First-principles data

TlPO3 (space group Pnma) by HSE06 -> computed minimum vertical gap between the valence and conduction bands 5.35 eV
KPbBiF6 (space group Cmcm) by r²SCANh -> computed minimum vertical gap between the valence and conduction bands 5.48 eV, mass per unit volume 6.34 g/cm³
NbVO₄ (space group Cmmm, #65) by r²SCAN+U -> computed minimum vertical gap between the valence and conduction bands 1.25 eV
Ba₂LaBiO₆ (space group R3̄, #148) by HSE06 -> computed minimum vertical gap between the valence and conduction bands 3.80 eV [observed: Ba2LaBiO6 (C2/m): band gap 1.6 eV (optical absorption)]